DFT results

InCuNiHf in F-43m was studied in PET-OMat-S (machine-learned potential), where its volume equals 15.8 Å³/atom.

Within DFT (r2SCAN), TiCo2Si in P6_3/mmc is found to have a volume of 12.4 Å³/atom.

Ga2In2As3Sb in Amm2 was studied in DFT (r2SCAN), where its volume equals 27.1 Å³/atom.

Within DFT (r2SCAN), Cu4PtCa2Ge3 in P-4m2 is found to have a volume of 17.1 Å³/atom.

NaRh2SiP in I4mm was studied in DFT (r2SCAN), where its volume equals 15.7 Å³/atom.

Within r2SCAN+U+rVV10, Rb2KCrBr6 in P21/c is found to have a volume of 33.2 Å³/atom.

Within hybrid DFT (HSE06), Al4CO4 (aluminium tetraoxycarbide) in Cmc2_1 ((001)-plane biaxial strain: +1%) is found to have a volume of 12.5 Å³/atom. Experimentally, unstrained Al4CO4 (Cmc21) has a volume of 12.46 Å³/atom (diffraction).

Within r2SCAN+rVV10, MnH3C7O3 in P-1 is found to have a volume of 11.4 Å³/atom. In the lab, it shows a volume of 12.14 Å³/atom (150 K, diffraction).

Within DFT (PBEsol), GeTiO3 in P4mm (at 16 GPa) is found to have a volume of 10.7 Å³/atom.

InPtRh2B in P4/mmm was studied in MACE-MPA-0 (machine-learned potential), where its volume equals 14.4 Å³/atom.

NiLa in R-3m was studied in DFT (PBEsol), where its volume equals 24.8 Å³/atom.

VRh4Ga3 in P4/mmm was studied in DFT (r2SCAN), where its volume equals 13.7 Å³/atom.